Simulation summary

PBE+SOC predicts that NbTi3N4 in P4/mmm (on the lattice of HfTi3N4) has an electronic DOS in a window of about ±0.2 eV centered on the Fermi energy of 0.429 states/eV per atom.
LDA predicts that Pb (elemental lead) in Fm-3m (under an applied pressure of 4 GPa) has an electronic DOS in a window of about ±0.2 eV centered on the Fermi energy of 0.466 states/eV per atom and an average Fermi velocity of 14.95 10⁵ m/s.
r²SCAN predicts that rock-salt lanthanum monosulphide in Fm-3m (-0.8% (001) biaxial strain) has an electronic DOS in a window of about ±0.2 eV centered on the Fermi energy of 0.550 states/eV per atom, an average Fermi velocity of 7.237 10⁵ m/s, an orientationally averaged unscreened plasma frequency of 5.882 eV, an unscreened plasma energy in the basal plane of 5.912 eV, a c-axis unscreened plasma energy of 5.821 eV and an orientationally averaged ρλ figure of merit of 11.16 10⁻¹⁶ Ω m².
PBE+SOC predicts that TiRuPtSi2 in I-4m2 has an electronic DOS in a window of about ±0.2 eV centered on the Fermi energy of 0.521 states/eV per atom.
PBE gives Pd3Ti in Pm-3m (at the lattice parameters of Pd3Sn) (remark: doubtful) an electronic DOS in a window of about ±0.2 eV centered on the Fermi energy of 0.436 states/eV per atom.
PW91 gives TaTiNbN3 in I4mm (at the lattice parameters of HfTiNbN3) an electronic DOS in a window of about ±0.2 eV centered on the Fermi energy of 0.467 states/eV per atom.
PBEsol predicts that HfZrAlN3 in I4mm has an electronic DOS in a window of about ±0.2 eV centered on the Fermi energy of 0.192 states/eV per atom, a Voigt–Reuss–Hill shear modulus of 190.0 GPa, a Hill Young's modulus E_H of 458.7 GPa, a single-crystal elastic constant C11 of 520.3 GPa, a single-crystal elastic constant C12 of 143.2 GPa and a single-crystal elastic constant C13 of 129.3 GPa.
PBE predicts that hexagonal close-packed titanium has an electronic DOS in a window of about ±0.2 eV centered on the Fermi energy of 1.052 states/eV per atom, an average Fermi velocity of 2.776 10⁵ m/s, an orientationally averaged unscreened plasma frequency of 3.937 eV, an unscreened plasma energy in the basal plane of 3.895 eV, a c-axis unscreened plasma energy of 4.019 eV and an orientationally averaged ρλ figure of merit of 11.44 10⁻¹⁶ Ω m². As measured, it has a plasma energy of 2.52 eV (Drude fit by eye to infrared optical constants).
PBEsol predicts that BaGe2 (barium digermanide) in P-3m1 has an electronic DOS in a window of about ±0.2 eV centered on the Fermi energy of 0.163 states/eV per atom, an average Fermi velocity of 4.414 10⁵ m/s, a Voigt–Reuss–Hill shear modulus of 30.66 GPa, a Hill Young's modulus E_H of 76.14 GPa, a single-crystal elastic constant C11 of 92.41 GPa and a single-crystal elastic constant C12 of 27.63 GPa.
PBEsol gives IrSn2 in Fm-3m an electronic DOS in a window of about ±0.2 eV centered on the Fermi energy of 0.437 states/eV per atom, an average Fermi velocity of 7.581 10⁵ m/s, an orientationally averaged unscreened plasma frequency of 5.975 eV and an orientationally averaged ρλ figure of merit of 11.36 10⁻¹⁶ Ω m².
revPBE predicts that LuAuGe in P6_3mc (under an applied pressure of 4 GPa) (remark: doubtful) has an electronic DOS in a window of about ±0.2 eV centered on the Fermi energy of 0.137 states/eV per atom.
PBEsol gives Hf2ZrCN2 in P3m1 an electronic DOS in a window of about ±0.2 eV centered on the Fermi energy of 0.272 states/eV per atom, a Voigt–Reuss–Hill shear modulus of 181.3 GPa, a Hill Young's modulus E_H of 442.1 GPa, a single-crystal elastic constant C11 of 497.5 GPa, a single-crystal elastic constant C12 of 134.5 GPa and a single-crystal elastic constant C13 of 159.8 GPa.
r²SCAN predicts that Ta2NbC3 in I4/mmm has an electronic DOS in a window of about ±0.2 eV centered on the Fermi energy of 0.269 states/eV per atom, a Voigt–Reuss–Hill shear modulus of 237.4 GPa, a Hill Young's modulus E_H of 574.2 GPa, a single-crystal elastic constant C11 of 639.0 GPa, a single-crystal elastic constant C12 of 239.9 GPa and a single-crystal elastic constant C13 of 117.5 GPa.
PBEsol predicts that B2 LuIr in Pm-3m (remark: doubtful: the k-mesh, or the interpolation on it, may be too coarse) has an electronic DOS in a window of about ±0.2 eV centered on the Fermi energy of 0.200 states/eV per atom and an average Fermi velocity of 2.328 10⁵ m/s.
PBE+D3(BJ) gives a freestanding sheet of HfSeTe (bilayer, parallel stacking, Te over Hf) an electronic DOS in a window of about ±0.2 eV centered on the Fermi energy of 0.216 states/eV per atom and a binding energy per unit area between the two layers of 0.389 J/m2.
r²SCAN predicts that tetragonal caesium superoxide in I4/mmm has an electronic DOS in a window of about ±0.2 eV centered on the Fermi energy of 2.176 states/eV per atom, an average Fermi velocity of 0.903 10⁵ m/s, an orientationally averaged unscreened plasma frequency of 1.769 eV, an unscreened plasma energy in the basal plane of 1.353 eV, a c-axis unscreened plasma energy of 2.393 eV and an orientationally averaged ρλ figure of merit of 14.50 10⁻¹⁶ Ω m².
r²SCAN predicts that Sc2Co in I4/mcm (at the lattice parameters of Ta2Co) has an electronic DOS in a window of about ±0.2 eV centered on the Fermi energy of 1.033 states/eV per atom, an orientationally averaged unscreened plasma frequency of 3.510 eV, an unscreened plasma energy in the basal plane of 3.852 eV, a c-axis unscreened plasma energy of 2.698 eV, an orientationally averaged ρλ figure of merit of 12.53 10⁻¹⁶ Ω m² and a product of resistivity and electron mean free path in the ab plane of 10.68 10⁻¹⁶ Ω m².
r²SCAN predicts that hcp Ag in P63/mmc (at 1.5 GPa) has an electronic DOS in a window of about ±0.2 eV centered on the Fermi energy of 0.264 states/eV per atom, an average Fermi velocity of 14.27 10⁵ m/s, an orientationally averaged unscreened plasma frequency of 9.328 eV, an unscreened plasma energy in the basal plane of 9.353 eV, a c-axis unscreened plasma energy of 9.276 eV and an orientationally averaged ρλ figure of merit of 8.360 10⁻¹⁶ Ω m². In the lab, Ag (Fm-3m) at ambient pressure shows a plasma energy of 9.01 eV and a plasma energy of 9.17 eV (Drude fit to measured dielectric function).
optB88-vdW gives TaNbMo in P3m1 an electronic DOS in a window of about ±0.2 eV centered on the Fermi energy of 0.925 states/eV per atom.
LDA gives the (100) face of MoP2 (molybdenum diphosphide) in C2/m (11.1 Å thick film) an electronic DOS in a window of about ±0.2 eV centered on the Fermi energy of 0.388 states/eV per atom.
r²SCAN predicts that Mo3ZrN4 in P-6m2 has an electronic DOS in a window of about ±0.2 eV centered on the Fermi energy of 0.410 states/eV per atom, a Voigt–Reuss–Hill shear modulus of 145.1 GPa, a Hill Young's modulus E_H of 378.6 GPa, a single-crystal elastic constant C11 of 554.1 GPa, a single-crystal elastic constant C12 of 212.7 GPa and a single-crystal elastic constant C13 of 207.4 GPa.
PBE predicts that hcp Mg in P63/mmc (at 6 GPa) has an electronic DOS in a window of about ±0.2 eV centered on the Fermi energy of 0.375 states/eV per atom, an average Fermi velocity of 9.729 10⁵ m/s, an orientationally averaged unscreened plasma frequency of 7.620 eV, an unscreened plasma energy in the basal plane of 7.463 eV, a c-axis unscreened plasma energy of 7.924 eV and an orientationally averaged ρλ figure of merit of 9.634 10⁻¹⁶ Ω m².
r²SCAN predicts that rock-salt TiC in Fm-3m has an electronic DOS in a window of about ±0.2 eV centered on the Fermi energy of 0.130 states/eV per atom, an orientationally averaged unscreened plasma frequency of 3.824 eV and an orientationally averaged ρλ figure of merit of 23.36 10⁻¹⁶ Ω m².
r²SCAN gives a freestanding sheet of TiSe2 (titanium(IV) selenide) an electronic DOS in a window of about ±0.2 eV centered on the Fermi energy of 0.247 states/eV per atom.